formula & symmetry & method & K$_0$ [GPa] & measured \\
\hline
WTi5C4Si2 & P3m1 & PBEsol & 213 & - \\
O$_6$ScSr$_2$Zr & No. 14 & r2SCAN & 139 & - \\
LaPt$_2$Zr$_2$ & No. 139 & r2SCAN & 117 & - \\
C$_2$KPr$_3$Te$_3$ & No. 20 & r²SCAN+rVV10 & 30 & - \\
MgO$_9$Sr$_3$Ta$_2$ & No. 164 & r2SCAN & 155 & - \\
ordered ZnS$_{0.25}$Se$_{0.75}$ & No. 156 & PBEsol & 68 & - \\
Bi$_2$O$_7$TaY & No. 74 & r2SCAN & 155 & - \\
Cu2ZnGaTe4 & Ama2 & PBEsol & 57 & - \\
Rh2Ni & Immm & PBEsol & 274 & - \\
Cu$_4$P$_2$Zr$_3$ & No. 189 & r2SCAN & 159 & - \\
Sb$_2$SnTi$_5$ & No. 140 & r2SCAN & 123 & - \\
F$_3$Sc & No. 191 & r2SCAN & 72 & F3Sc (Pm-3m): bulk modulus = 61 GPa (290 K, neutron powder diffraction) \\
Ga$_2$MgPt$_2$Sc & No. 164 & PBEsol & 125 & - \\
BiPSi & No. 9 & r²SCAN+rVV10 & 42 & - \\
B$_2$Cd$_3$O$_6$ & No. 2 & r2SCAN & 110 & - \\
CN$_5$Ta$_5$Ti & No. 156 & SevenNet-0 (machine-learned potential) & 305 & - \\